Calculated properties

We ran hybrid DFT (HSE06) on AlGeSe in P-3m1 and found that its computed E<sub>g</sub> is 1.14 eV. When K<sub>3</sub>Mg<sub>2</sub>F<sub>7</sub> in I4/mmm is calculated with hybrid DFT (HSE06), the computed E<sub>g</sub> is 9.01 eV. We ran hybrid DFT (HSE06) on lanthanum orthovanadate in Cmce and found that its computed E<sub>g</sub> is 4.65 eV. Experiment gives LaVO4 (P21/c) an optical gap of 3.4 eV (roughly, from a Tauc plot that assumes an indirect gap, at room temperature, by diffuse reflectance, on a polycrystal). We ran GW (G0W0@r2SCAN) on CaMg(AsO4)F in C2/c and found that its computed E<sub>g</sub> is 7.78 eV. We ran DFT (r2SCAN) on RbCN<sub>5</sub>O<sub>3</sub> in P2<sub>1</sub>/c and found that its computed E<sub>g</sub> is 1.66 eV. When Sr<sub>2</sub>AgRhO<sub>6</sub> in P2<sub>1</sub>/c is calculated with DFT (r2SCAN), the computed E<sub>g</sub> is 0.00 eV. We ran DFT (r2SCAN) on ZrMoZn in R-3m and found that its computed E<sub>g</sub> is 0.00 eV. When W<sub>2</sub>AuPd<sub>3</sub> in Pmm2 (+2.4% strain along the [001] axis, no transverse cell relaxation) is calculated with r2SCAN+D3(BJ)+SOC, the computed E<sub>g</sub> is 0.00 eV. We ran hybrid DFT (HSE06) on Rb<sub>2</sub>MgZnF<sub>6</sub> in Fm-3m and found that its computed E<sub>g</sub> is 8.25 eV. When LaSnF7 in P21/c is calculated with DFT (r2SCAN), the computed E<sub>g</sub> is 6.45 eV. We ran GW (G0W0@r2SCAN) on wurtzite magnesium telluride (start: r²SCAN) and found that its computed E<sub>g</sub> is 4.07 eV. As measured, MgTe (P63mc) has a band gap of 3.49 eV (β, wurtzite, direct). We ran DD-PBE0 on NaLiTiTeO<sub>6</sub> in R3 and found that its computed E<sub>g</sub> is 5.54 eV. We ran r2SCAN+rVV10 on Y<sub>6</sub>Ge<sub>2</sub>BiTe<sub>3</sub> in C2/m and found that its computed E<sub>g</sub> is 0.00 eV. When Ti2NiLi5 in I4/mmm (on the lattice of Ti2NiZn5) is calculated with HISS, the computed E<sub>g</sub> is 0.00 eV. We ran hybrid DFT (HSE06) on RbCo<sub>2</sub>Se<sub>3</sub> in Cmcm and found that its computed E<sub>g</sub> is 0.00 eV. When Y<sub>2</sub>S<sub>2</sub>BrCl in Pmm2 is calculated with hybrid DFT (HSE06), the computed E<sub>g</sub> is 3.88 eV. When MnCo<sub>2</sub>In in Fm-3m is calculated with DFT (r2SCAN), the computed E<sub>g</sub> is 0.00 eV. We ran hybrid DFT (HSE06) on TiNi<sub>5</sub> in P6<sub>3</sub>/mmc and found that its computed E<sub>g</sub> is 0.00 eV. We ran HISS on Fe<sub>5</sub>Al<sub>3</sub> in Cmmm (uniaxial strain ∥ [001]: -1.5%) and found that its computed E<sub>g</sub> is 0.00 eV. We ran DFT (r2SCAN) on NaSrNbVO<sub>6</sub> in Fdd2 and found that its computed E<sub>g</sub> is 0.45 eV. We ran hybrid DFT (HSE06) on LiBaMnH6 in P-6m2 and found that its computed E<sub>g</sub> is 0.00 eV. When K<sub>3</sub>GaP<sub>2</sub>O<sub>8</sub> in C2/m is calculated with DFT (PBEsol), the computed E<sub>g</sub> is 4.26 eV. When Ca<sub>2</sub>PdNiZn in Imm2 ((001) in-plane biaxial strain of +3%, no out-of-plane cell relaxation) is calculated with HSE12s, the computed E<sub>g</sub> is 0.00 eV. When gamma-cuprous bromide (at 1.5 GPa) is calculated with hybrid DFT (HSE06), the computed E<sub>g</sub> is 2.16 eV. Experimentally, CuBr (zinc blende, F-43m) at ambient pressure has a band gap of 2.91 eV (300 K).